{"compound": "lead sulfide", "space_group": "Pnma", "method": "r²SCAN", "electronic contribution to the dielectric constant": 11.55, "expt.": "PbS (cubic, Fm-3m): electronic permittivity = 17.2"}
{"compound": "GaGeSiP", "space_group": "R3m", "method": "HSE06", "electronic contribution to the dielectric constant": 10.87, "min ω_opt(Γ) [cm⁻¹]": 83, "highest phonon frequency at Γ with the non-analytical term correction [cm⁻¹]": 489}
{"compound": "LiScS2", "space_group": "P-3m1", "method": "r²SCAN", "electronic contribution to the dielectric constant": 6.35}
{"compound": "lead chloride", "space_group": "Fm-3m", "method": "r²SCAN", "electronic contribution to the dielectric constant": 4.29, "expt.": "PbCl2 (Pnma): electronic permittivity = 4.5 (square of refractive index)"}
{"compound": "CsPaO3", "space_group": "Pm-3m", "method": "r²SCAN", "electronic contribution to the dielectric constant": 4.59, "min ω_opt(Γ) [cm⁻¹]": 111, "highest phonon frequency at Γ with the non-analytical term correction [cm⁻¹]": 627}
{"compound": "2H-tin disulfide", "space_group": "P-3m1", "method": "r²SCAN", "electronic contribution to the dielectric constant": 6.72, "expt.": "electronic permittivity = 5.7 (along c)"}
{"compound": "Rb3GeS3", "space_group": "C2/m", "method": "r²SCAN", "electronic contribution to the dielectric constant": 3.60}
{"compound": "potassium niobate", "space_group": "Pnma", "method": "PBEsol", "electronic contribution to the dielectric constant": 5.68, "min ω_opt(Γ) [cm⁻¹]": 99, "highest phonon frequency at Γ with the non-analytical term correction [cm⁻¹]": 887, "negative-permittivity bandwidth in the 30–330 cm⁻¹ range [cm⁻¹]": 131, "lowest polar phonon frequency [cm⁻¹]": 152, "expt.": "KNbO3 (Amm2): electronic permittivity = 4.69"}
{"compound": "strontium thiocyanate", "space_group": "C2/m", "method": "r²SCAN", "electronic contribution to the dielectric constant": 3.19, "min ω_opt(Γ) [cm⁻¹]": 76, "highest phonon frequency at Γ with the non-analytical term correction [cm⁻¹]": 2150}
{"compound": "HfSeS2", "space_group": "P2_1/m", "method": "r²SCAN", "electronic contribution to the dielectric constant": 7.34}
{"compound": "rubidium scandium double tungstate", "space_group": "P-3m1", "method": "HSE06", "electronic contribution to the dielectric constant": 2.70, "min ω_opt(Γ) [cm⁻¹]": 44, "highest phonon frequency at Γ with the non-analytical term correction [cm⁻¹]": 1036}
{"compound": "Cs2PbCl2F2", "space_group": "I4/mmm", "method": "r²SCAN", "electronic contribution to the dielectric constant": 2.86}
{"compound": "Lu3In3SnTe7", "space_group": "R3", "method": "r²SCAN", "electronic contribution to the dielectric constant": 13.63}
{"compound": "NaClO2", "space_group": "C2/c", "method": "r²SCAN", "electronic contribution to the dielectric constant": 2.61}
{"compound": "Li4SeBr2", "space_group": "R3m", "method": "r²SCAN", "electronic contribution to the dielectric constant": 3.17}
{"compound": "CaPa2N4", "space_group": "Cmcm", "method": "r²SCAN", "electronic contribution to the dielectric constant": 7.82, "min ω_opt(Γ) [cm⁻¹]": 10, "highest phonon frequency at Γ with the non-analytical term correction [cm⁻¹]": 704}
{"compound": "PbAl2I2Br6", "space_group": "C2/m", "method": "r²SCAN", "electronic contribution to the dielectric constant": 3.49}
{"compound": "KAg2PS4", "space_group": "I-42m", "method": "r²SCAN", "electronic contribution to the dielectric constant": 5.36, "min ω_opt(Γ) [cm⁻¹]": 22, "highest phonon frequency at Γ with the non-analytical term correction [cm⁻¹]": 547}
{"compound": "Na3TbCl6", "space_group": "R3", "method": "r²SCAN", "electronic contribution to the dielectric constant": 2.56, "min ω_opt(Γ) [cm⁻¹]": 77, "highest phonon frequency at Γ with the non-analytical term correction [cm⁻¹]": 280, "mean wavenumber of the polar vibrational modes [cm⁻¹]": 136}
{"compound": "Al2VO4(PO4)", "space_group": "Amm2", "method": "r²SCAN", "electronic contribution to the dielectric constant": 3.36, "min ω_opt(Γ) [cm⁻¹]": 206, "highest phonon frequency at Γ with the non-analytical term correction [cm⁻¹]": 1189}
{"compound": "BaHgS2", "space_group": "Pmc2_1", "method": "r²SCAN", "electronic contribution to the dielectric constant": 6.13}
{"compound": "Lu3ScO6", "space_group": "R-3", "method": "HSE06", "electronic contribution to the dielectric constant": 3.67, "min ω_opt(Γ) [cm⁻¹]": 87, "highest phonon frequency at Γ with the non-analytical term correction [cm⁻¹]": 661}
{"compound": "Na4Mg5Se5Cl4", "space_group": "I4/mmm", "method": "r²SCAN", "electronic contribution to the dielectric constant": 4.05, "min ω_opt(Γ) [cm⁻¹]": 37, "highest phonon frequency at Γ with the non-analytical term correction [cm⁻¹]": 311}
{"compound": "Sr4MgRe2O12", "space_group": "R-3m", "method": "r²SCAN", "electronic contribution to the dielectric constant": 4.52, "min ω_opt(Γ) [cm⁻¹]": -95, "highest phonon frequency at Γ with the non-analytical term correction [cm⁻¹]": 869}
{"compound": "AlSeBr", "space_group": "Pmn2_1", "method": "r²SCAN", "electronic contribution to the dielectric constant": 4.01}
{"compound": "chalcopyrite magnesium silicon arsenide", "method": "r²SCAN", "electronic contribution to the dielectric constant": 8.68}
{"compound": "CuAuH2Se2", "space_group": "P2/c", "method": "r²SCAN", "electronic contribution to the dielectric constant": 7.02}
{"compound": "potassium metagallate", "space_group": "Ima2", "method": "r²SCAN", "electronic contribution to the dielectric constant": 2.93, "min ω_opt(Γ) [cm⁻¹]": -106, "highest phonon frequency at Γ with the non-analytical term correction [cm⁻¹]": 838}
{"compound": "SrAs2O6", "space_group": "P-31m", "method": "r²SCAN", "electronic contribution to the dielectric constant": 3.27, "min ω_opt(Γ) [cm⁻¹]": 128, "highest phonon frequency at Γ with the non-analytical term correction [cm⁻¹]": 776}
{"compound": "AlMoO4", "space_group": "C2/m", "method": "LDA", "electronic contribution to the dielectric constant": 6.59, "min ω_opt(Γ) [cm⁻¹]": 145, "highest phonon frequency at Γ with the non-analytical term correction [cm⁻¹]": 895, "total bandwidth of hyperbolic dispersion [cm⁻¹]": 609}
{"compound": "Mo4O11Br2", "space_group": "C2", "method": "r²SCAN", "electronic contribution to the dielectric constant": 5.32}
{"compound": "monoclinic Sr2ScSbO6", "method": "r²SCAN", "electronic contribution to the dielectric constant": 3.90, "min ω_opt(Γ) [cm⁻¹]": 75, "highest phonon frequency at Γ with the non-analytical term correction [cm⁻¹]": 778, "mean wavenumber of the polar vibrational modes [cm⁻¹]": 179}